Q: What does r²SCAN give for ZrMnSr2S5 (Cmc21)?
A: The separation of the two highest valence bands in the VBM spin channel is 0.00 eV.

Q: What does r²SCAN give for Li5AgCl6 (C2/m)?
A: The Ag-site V_zz is 1.07 ×10²¹ V/m² and the asymmetry parameter of the electric field gradient at Ag is 0.47.

Q: What does r²SCAN give for Pd2Lu (P6422)?
A: The magnetization M is 0.00 μB per atom.

Task: estimate the r²SCAN result for Pr3Si2S8I (C2/c).
Answer: C11 83.5 GPa, C12 37.0 GPa, C13 30.3 GPa, C22 78.7 GPa, C23 44.4 GPa and C33 94.6 GPa

Task: estimate the r²SCAN+U result for Fe3O2F4 (Cmmm).
Answer: m_e* 20.00 m_0

Q: What does r²SCAN+rVV10 give for LiTa4C14S8 (P3)?
A: The density is 5.15 g/cm^3, the ΔE vs. competing phases is 29 meV per atom, the E_coh per atom is 6.81 eV atom⁻¹ and the N(E_F) is 0.17 per eV per atom.

Q: What does r²SCAN with spin–orbit coupling give for Mg3AsN (P4/mbm)?
A: The Seebeck coefficient S of the undoped material at 900 K is -492 μV K⁻¹.

Q: What does r²SCAN+rVV10 give for In2ScLiCl6 (Fm-3m)?
A: The Li-site V_zz is 0.00 ×10²¹ V/m², the Sc-site V_zz is 0.00 ×10²¹ V/m², the In-site V_zz is 0.00 ×10²¹ V/m², the Cl-site V_zz is 4.38 ×10²¹ V/m², the asymmetry parameter of the electric field gradient at Cl is 0.00 and the absolute value of eQV_zz/h at the chlorine nucleus is 8.65 MHz.

Task: estimate the r²SCAN result for SrC2-II (C2/c) (remark: without LO-TO splitting).
Answer: highest-frequency Γ mode without LO–TO splitting 1916 cm-1
Experimentally, SrC2 (I4/mmm) has a highest zone-centre phonon of 1852 cm⁻¹ (Raman).

Task: estimate the r²SCAN result for Al7Zn2 (P-31m) (remark: doubtful).
Answer: resistivity ρ at 300 K 3.6 μΩ·cm

Q: What does r²SCAN+rVV10 give for C12H12N4NiO4 (Fddd)?
A: The computed energy band gap is 2.46 eV.

Q: What does r²SCAN with HSE06 band edges give for N_O in perovskite GaYO3 (8d: 0.2, 0.55, 0.7)?
A: The transition level ε(3+/2+) measured from the VBM is 1.41 eV, the transition level ε(3+/2+) measured down from the CBM is 4.40 eV, the transition level ε(0/-) measured from the VBM is 2.38 eV and the transition level ε(0/-) measured down from the CBM is 3.43 eV.

Task: estimate the r²SCAN result for CoPd3 (R-3m).
Answer: hyperbolic bandwidth 0.00 eV and ⟨ε_2^inter⟩ (800–2500 nm) 48

Task: estimate the r²SCAN result for Cu2GeSeTe2 (1 0 0) (Imm2) (4.2 Å thin film).
Answer: surface ionisation energy 4.80 eV

Q: What does r²SCAN+rVV10 give for NbBa3P3O (Pnma) (T/K = 300)?
A: The κ_lat (a axis) is 2.9 W/m-K, the lattice thermal conductivity along the b axis is 2.7 W/m-K and the c-axis lattice thermal conductivity is 1.7 W/m-K.

Q: What does r²SCAN+rVV10 give for amorphous Sb50As11Se39 (remark: a learned potential made the glass; this method failed its lab check; its conductivities tend to be low)?
A: The Allen-Feldman thermal conductivity at 100 K is 0.156 W/m-K, the Allen-Feldman thermal conductivity at 150 K is 0.165 W/m-K, the Allen-Feldman thermal conductivity at 200 K is 0.169 W/m-K, the Allen-Feldman thermal conductivity at 250 K is 0.170 W/m-K, the Allen-Feldman thermal conductivity at 400 K is 0.172 W/m-K and the Allen-Feldman thermal conductivity at 500 K is 0.173 W/m-K.